TaAlSi in Fdd2, orthorhombic by r2SCAN => E above hull 69 meV per atom, cohesive energy of the solid 5.78 eV atom⁻¹, DOS at the Fermi level 0.29 per eV per atom, bare Sommerfeld coefficient 2.01 mJ/(mol K²), density 8.51 g/cc, formation energy per atom including spin-orbit coupling -0.379 eV atom⁻¹
Ti5Al2C3 MAX phase by r2SCAN => volume V at room temperature 13.27 Å³/atom, mass density at room temperature 4.12 g/cc, static bulk modulus 158 GPa, B(0 K) 154 GPa, B(300 K) 153 GPa, Cp(300 K) 193 J/(mol K)
Y4Ag in I4/mmm, tetragonal by r2SCAN => E above hull 42 meV per atom, cohesive energy of the solid 3.96 eV atom⁻¹, DOS at the Fermi level 1.04 per eV per atom, bare Sommerfeld coefficient 12.25 mJ/(mol K²), density 5.18 g/cc
Ba3IrN3 in P63/m by r2SCAN => E above hull 52 meV per atom, cohesive energy of the solid 4.56 eV atom⁻¹, DOS at the Fermi level 0.30 per eV per atom, bare Sommerfeld coefficient 4.90 mJ/(mol K²), density 6.72 g/cc, formation energy per atom including spin-orbit coupling -0.620 eV atom⁻¹
Zr2RuIn in P4/mmm, at 16 GPa by PBEsol+DMFT => linear specific heat coefficient γ 7.944 mJ/(mol K²)
Hf2TiN in Immm, orthorhombic by r²SCAN+DMFT at 600 K with a fixed double counting => proportion of states on the magnetic ions at the poorer edge of the DMFT band gap, defined as 0 if the gap is absent or set by a broad band 0.00 %, electronic heat capacity coefficient by DMFT 4.24 mJ/(mol K²)
SrRh2SnBi in P4/nmm, tetragonal by r2SCAN => E above hull 56 meV per atom, cohesive energy of the solid 4.22 eV atom⁻¹, DOS at the Fermi level 0.67 per eV per atom, bare Sommerfeld coefficient 7.90 mJ/(mol K²), density 8.99 g/cc, formation energy per atom including spin-orbit coupling -0.547 eV atom⁻¹
Y2Sc3Rh2 in C2/m by r2SCAN => E above hull 27 meV per atom, cohesive energy of the solid 5.06 eV atom⁻¹, DOS at the Fermi level 0.97 per eV per atom, bare Sommerfeld coefficient 16.03 mJ/(mol K²), density 5.35 g/cc
Cs2PdI2Br4 in I4/mmm, tetragonal by r²SCAN+rVV10 => Cv (T = 50 K) 142.2 J/(mol K), Cv (T = 100 K) 189.9 J/(mol K), Cv (T = 200 K) 214.2 J/(mol K), Cv (T = 298 K) 219.6 J/(mol K), Cv (T = 600 K) 223.2 J/(mol K), Cv (T = 1000 K) 224.1 J/(mol K)
Na2MoO4 in Fd-3m by r2SCAN => Cv (T = 50 K) 23.1 J/(mol K), Cv (T = 100 K) 67.2 J/(mol K), Cv (T = 200 K) 114.8 J/(mol K), Cv (T = 298 K) 135.8 J/(mol K), Cv (T = 600 K) 161.0 J/(mol K), Cv (T = 1000 K) 169.4 J/(mol K) [measured: heat capacity 141.7 J/(mol K) (298.15 K, evaluated compilation)]
Zr4GaSb in P4/mcc by r2SCAN => E above hull 81 meV per atom, cohesive energy of the solid 5.30 eV atom⁻¹, DOS at the Fermi level 0.51 per eV per atom, bare Sommerfeld coefficient 7.20 mJ/(mol K²), density 7.14 g/cc, formation energy per atom including spin-orbit coupling -0.604 eV atom⁻¹
In7Ga4 in P-6m2, hexagonal by r2SCAN => cohesive energy of the solid 2.50 eV atom⁻¹, DOS at the Fermi level 0.40 per eV per atom, bare Sommerfeld coefficient 10.3 mJ/(mol K²), density 6.78 g/cc
SrAuAs in P-6m2, hexagonal by r²SCAN+rVV10 => E above hull 9 meV per atom, cohesive energy of the solid 3.98 eV atom⁻¹, DOS at the Fermi level 0.05 per eV per atom, bare Sommerfeld coefficient 0.36 mJ/(mol K²), density 8.16 g/cc, formation energy per atom including spin-orbit coupling -1.050 eV atom⁻¹
Hf2TaB6 in P6/mmm, hexagonal by r2SCAN => E above hull 15 meV per atom, cohesive energy of the solid 7.37 eV atom⁻¹, DOS at the Fermi level 0.19 per eV per atom, bare Sommerfeld coefficient 3.96 mJ/(mol K²), density 11.6 g/cc, formation energy per atom including spin-orbit coupling -0.945 eV atom⁻¹
SbSiTe3 in R-3, rhombohedral by first-order quasi-harmonic phonons in HSE06+D3 (with r²SCAN's k-mesh correction) (remark: relaxed again to a c axis 9% shorter than its try's) => coefficient of linear thermal expansion αL at room temperature, averaged over directions (HSE06 hybrid functional) 10.6 10⁻⁶/K, average Grüneisen parameter at room temperature (HSE06) 0.74, specific heat at constant pressure at room temperature calculated with HSE06 118.0 J/(mol K), thermal pressure coefficient γV at room temperature calculated with HSE06 0.97 MPa/K
Ba2TiNbO6 in Fm-3m, cubic by PBEsol+DMFT => linear specific heat coefficient γ 9.00 mJ/(mol K²)
Sc4C2TeS in P-6m2 by r2SCAN => E above hull 7 meV per atom, cohesive energy of the solid 5.85 eV atom⁻¹, DOS at the Fermi level 0.18 per eV per atom, bare Sommerfeld coefficient 3.36 mJ/(mol K²), density 4.51 g/cc, formation energy per atom including spin-orbit coupling -1.279 eV atom⁻¹
Sr5YIn6 in Immm, orthorhombic by r2SCAN => E above hull 22 meV per atom, cohesive energy of the solid 2.84 eV atom⁻¹, DOS at the Fermi level 0.46 per eV per atom, bare Sommerfeld coefficient 13.2 mJ/(mol K²), density 5.26 g/cc
Ti5Ga2Al in I4/mmm by r2SCAN => E above hull 64 meV per atom, cohesive energy of the solid 4.48 eV atom⁻¹, DOS at the Fermi level 1.04 per eV per atom, bare Sommerfeld coefficient 19.68 mJ/(mol K²), density 5.25 g/cc
Ni3PdSe8 in C2/m by r²SCAN+rVV10 => E above hull 38 meV per atom, cohesive energy of the solid 3.70 eV atom⁻¹, DOS at the Fermi level 0.32 per eV per atom, bare Sommerfeld coefficient 9.0 mJ/(mol K²), density 6.35 g/cc
AgPbSb in F-43m, cubic by PBEsol => lowest zone-center optical phonon frequency (negative if imaginary) 71.17 1/cm, average linear thermal expansion coefficient at room temperature 18.70 10⁻⁶/K, Grüneisen parameter at room temperature 2.333, Cp at room temperature 76.65 J/(mol K), entropy at 298.15 K 155.70 J/(mol K)
sillenite Bi12SiO20 by r2SCAN => Cv (T = 50 K) 211 J/(mol K), Cv (T = 100 K) 380 J/(mol K), Cv (T = 200 K) 578 J/(mol K), Cv (T = 298 K) 676 J/(mol K), Cv (T = 600 K) 779 J/(mol K), Cv (T = 1000 K) 805 J/(mol K)
NiCuAs in P4/nmm, tetragonal by PBEsol+DMFT => linear specific heat coefficient γ 5.097 mJ/(mol K²)
Pd3Ge in Fm-3m, cubic by PBEsol+DMFT => linear specific heat coefficient γ 3.896 mJ/(mol K²)